Computed values

compound & space group & method & cell volume per atom [Å^3/atom] & experiment \\
\hline
CuTe & P4/nmm & r²SCAN+D4 & 22.8 & CuTe (Pmmn): volume 21.37 Å³/atom (diffraction) \\